Simulation summary

Formula, Space group, Case, Theory, Result, experiment
Hf2PSe2Cl, -, free-standing 2D crystal, DFT (PBEsol), unit-cell edge length a 3.659 Å; cell length b 6.390 Å; mean nearest-neighbour (NN) spacing 2.565 Å; vertical distance between the top and bottom atoms 3.119 Å; mean nearest-neighbour (NN) distance of selenium for a coordination number of 3 2.651 Å, -
orthorhombic CdHgSTe, "Pmm2, no. 25", "P(Te) defect, 12.5% P", DFT (PBEsol), unit-cell edge length a 4.344 Å; cell length b 4.350 Å; c-axis lattice parameter 6.116 Å; mean distance between the dopant and its 4 nearest neighbours 2.467 Å; relative change in volume per atom -2.282 %, -
Na2AuAs, Cmcm, -, DFT (PBE), unit-cell edge length a 8.919 Å; cell length b 7.101 Å; c-axis lattice parameter 5.862 Å; density 5.687 g/cc; mean nearest-neighbour (NN) spacing 2.769 Å; mean nearest-neighbour (NN) distance of sodium for a coordination number of 15 3.407 Å, a = 8.871 Å (on the paper's own axes)
tetragonal BaCu2Se2, "I4/mmm, no. 139", -, DFT (PBEsol), unit-cell edge length a 3.989 Å; c-axis lattice parameter 12.94 Å; density 6.810 g/cc; mean nearest-neighbour (NN) spacing 2.648 Å, a = 4.04 Å
tetragonal InAl2NAs2, "I-4m2, no. 119", -, DFT (PBEsol), unit-cell edge length a 3.842 Å; c-axis lattice parameter 15.42 Å; density 4.854 g/cc; mean nearest-neighbour (NN) spacing 2.254 Å, -
monoclinic magnesium titanium trioxide, "C2/m, no. 12", "P(O) defect (3-fold site), 1 in 18", DFT (PBEsol), unit-cell edge length a 11.44 Å; cell length b 2.964 Å; c-axis lattice parameter 6.551 Å; mean distance between the dopant and its 3 nearest neighbours 2.147 Å; relative change in volume per atom 3.651 %, -
B2 CoAl, Pm-3m, -, DFT (PBEsol), unit-cell edge length a 2.823 Å; density 6.345 g/cc; mean nearest-neighbour (NN) spacing 2.444 Å, "a = 2.86 Å, density 6.1 g/cm³"
HfNiGe, F-43m, -, DFT (PBEsol), unit-cell edge length a 5.783 Å; density 10.64 g/cc; mean nearest-neighbour (NN) spacing 2.504 Å; mean nearest-neighbour (NN) distance of germanium for a coordination number of 4 2.504 Å, -
tetragonal Hf2Ge, "I4/mcm, no. 140", +1.5% biaxial strain in the (001) plane, DFT (PBEsol), unit-cell edge length a 6.643 Å; c-axis lattice parameter 5.213 Å; density 12.40 g/cc; mean nearest-neighbour (NN) spacing 2.755 Å; minimum first-shell coordination distance d_min of Hf 2.830 Å; longest Hf bond length in the first coordination shell 3.552 Å, "unstrained Hf2Ge (I4/mcm): a = 6.596, c = 5.291 Å (polycrystal, X-ray powder diffraction)"
hexagonal ordered Si0.5Ge0.5, "P-6m2, no. 187", +3.6% biaxial strain in the (0001) plane, r2SCAN meta-GGA, unit-cell edge length a 4.046 Å; c-axis lattice parameter 6.401 Å; density 3.686 g/cc; mean nearest-neighbour (NN) spacing 2.417 Å; minimum first-shell coordination distance d_min of Ge 2.461 Å; longest Ge bond length in the first coordination shell 2.481 Å, -
rhombohedral GeSb2Se2Te2, "R3m, no. 160", -, r2SCAN+rVV10, unit-cell edge length a 4.125 Å; c-axis lattice parameter 40.56 Å, -
rhombohedral Y3LuO6, "R3, no. 146", -, DFT (PBE), unit-cell edge length a 5.760 Å; c-axis lattice parameter 15.09 Å; density 6.176 g/cc; mean nearest-neighbour (NN) spacing 2.220 Å; minimum first-shell coordination distance d_min of Y 2.233 Å; longest Y bond length in the first coordination shell 2.368 Å, -